Computed values

## Ga-doped Ge (10^20.64 cm⁻³) grown at 900 °C
HSE (25% exact exchange in Si, 33% in Ge) defect energies with mass action results
log10 of the holes per cm³: 20.64
log10 of the solubility per cm³: 20.72

## LiGaF4 [P-43m]
PBEsol results
lowest optical phonon at the zone centre (negative if imaginary): 127.0 cm⁻¹
mean electronic relative permittivity: 2.054
long-wavelength refractive index (mean over directions): 1.433
birefringence (extraordinary less ordinary index): 0.000

## In2SeS [R3m]
HSE06@PBE results
calculated smallest direct gap: 0.937 eV

## TiWAl2 [P4/mmm]
PBEsol results
energy of formation: -0.15 eV per atom

## BaBiI [P4/nmm]
r2SCAN results
least plasma energy over polarisations: 0.16 eV
share of sunlight that a flat surface absorbs: 44 %
plasmonic quality −ε1/ε2 at 633 nm: 0.09
reflectance at 633 nm: 65 %
transmittance of daylight through a film 10 nm thick: 85 %

## MnFeCoGe [F-43m]
r2SCAN results
largest atomic moment: 2.97 μB
magnetisation: 1.03 T
size of the spin polarisation at Fermi level: 81 %
lead of parallel spins over the best other order: 16 meV per magnetic atom
measured: saturation moment per atom 0.95 μB (quaternary Heusler, Y type, quoted from earlier experiment)

## rock-salt SrSe [Fm-3m]
GW (G0W0@PBEsol) results
calculated band gap: 3.50 eV
measured: optical gap 3.73 eV (NaCl type, 300 K, absorption edge)

## AlB2-type LuB2
PBEsol results
logarithmic mean energy of the phonons that couple: 40.5 meV
London penetration depth without defects: 39 nm
coherence length without defects: 3448 nm
product of λ and the phonons' mean square energy: 1065 meV²

## Sc2Se3 [R-3]
PBEsol results
volume: 23.7 Å³ per atom

## Cu4OS [P-43m], uniaxial [111] strain of +1%
PBE results
remark: doubtful
uniaxial stress, positive in tension: -0.088 GPa

## La3ScN [Pm-3m]
r2SCAN results
lowest optical phonon at the zone centre (negative if imaginary): 73.65 cm⁻¹
electron-phonon coupling constant λ: 0.671
electrons' mean free path at 300 K: 2.814 nm

## ScAlN2 [C2/m], (010) surface, 4.5 Å film
LAK results
remark: doubtful: it includes the strain energy of another functional's geometry
surface energy: 3.13 J/m²

## Ta3As2Te2 [R-3m]
r2SCAN+rVV10 results
density: 10.57 g/cm³
energy above competing phases: 34 meV/atom
cohesive energy: 5.69 eV/atom
states at Fermi level: 0.40 per eV per atom

## MnCu5Be2 [P4/mmm]
r2SCAN results
net moment: 0.00 μB per atom

## tetragonal TlInSe2
vdW-DF2 results
volume: 32.8 Å³ per atom
measured: volume 27.90 Å³/atom (diffraction)

## Fe5V3O12 [C2], element: V
PBEsol+U+V (U and V by linear response) results
largest moment of an atom by PBEsol+U+V: 3.83 μB

## CrS [Cccm]
r2SCAN+rVV10 results
volume: 19.0 Å³ per atom
measured: CrS (P63/mmc): volume 14.81 Å³/atom (diffraction)

## geikielite (MgTiO3)
PBEsol results
lowest optical phonon at the zone centre (negative if imaginary): 223.8 cm⁻¹
mean lattice thermal conductivity at 300 K: 11.15 W/(m K)
lattice thermal conductivity across the c axis at 300 K: 11.47 W/(m K)
lattice thermal conductivity along the c axis at 300 K: 10.49 W/(m K)
mean lattice thermal conductivity at 300 K with a single isotope of each element: 11.25 W/(m K)
measured: thermal conductivity 7.53 W/(m K) (commercial dielectric ceramic grade), thermal conductivity 6.7 W/(m K) (ceramic, 298 K, 1.7% porosity)

## ordered Sc0.5In0.5N [P-4m2]
PBE results
hole mass (harmonic mean over directions): 1.159 m_e
shear modulus (Hill average): 45.00 GPa
Young's modulus (Hill average): 121.0 GPa
elastic constant C11: 219.2 GPa
elastic constant C12: 65.61 GPa

## LiTcO4 [Fd-3m]
r2SCAN results
static permittivity: 6.2

## CaPdSn [F-43m]
r2SCAN results
share of sunlight that a flat surface absorbs: 37 %
plasmonic quality −ε1/ε2 at 633 nm: 0.71
reflectance at 633 nm: 46 %
transmittance of daylight through a film 10 nm thick: 57 %

## ScAlO3 [C2/c]
PBE results
net moment: 0.00 μB per atom

## LiMn4O8 [P2/m]
r2SCAN+U results
density: 4.64 g/cm³

## LiAg2Ge [Fm-3m]
r2SCAN results
density of states within about 0.2 eV of the Fermi level: 0.238 states/eV per atom
mean Fermi velocity: 10.76 10⁵ m/s